r2SCAN+U gives Ga₅Cr₇O₁₇ (#63) a largest atomic moment of 2.42 μB, a magnetisation of 0.00 T and a lead of parallel spins over the best other order of -28 meV per magnetic atom.
DFT-HSE06 gives C₂₂H₁₈Cu₄I₄N₄S₂ (#2) a calculated band gap of 2.16 eV.
r2SCAN+rVV10 predicts that K₂Pb₃Cl₈ (#12) has a nearest neighbours (Pb–Cl) of 2.82 Å and a nearest neighbours (K–Cl) of 3.10 Å.
DFT-PBEsol predicts that Fe₅Al₄Ge (#123) has a density of 6.648 g/cm³, a mean distance to the nearest neighbour of 2.450 Å, a lattice constant a of 2.846 Å, a lattice constant c of 14.18 Å and a mean distance from the Fe site to its first shell of neighbours of 2.547 Å.
PET-OMat-S+D3(BJ) (machine-learned potential) predicts that BaAu2Te2 (I4/mmm) has an energy of formation of -0.59 eV/atom.
PET-OMat-S (machine-learned potential) predicts that Tl3NbSe4 (I-43m) has a volume of 32.7 Å³/atom.
r2SCAN+D3(BJ)-ATM predicts that AgNCO (#11) (ε_[100] = -4.5%, uniaxial) has a volume of 14.0 Å³/atom. Experimentally, unstrained AgNCO (P21/m) has a volume of 14.89 Å³/atom (diffraction).
DFT-r2SCAN gives Y₆SbS₅ (#12) a band centre from the Fermi level (filled shells, S 3p) of -5.44 eV.
r2SCAN+rVV10 gives tetragonal TaAs(001) grown on tetragonal TeO₂(100) a shortest distance across of 1.90 Å.
RPBE predicts that Ti₄N₅ (#2) (slab: large) (remark: −1.02 eV on another face) has an adsorption energy of H by RPBE of -0.56 eV.
DFT-r2SCAN predicts that Ti5AlGe3 (P63/mcm) has an energy of formation of -0.62 eV/atom.
DFT-r2SCAN predicts that rhombohedral perovskite LaAlO₃ has a specific heat at 300 K of 0.446 J/(g K).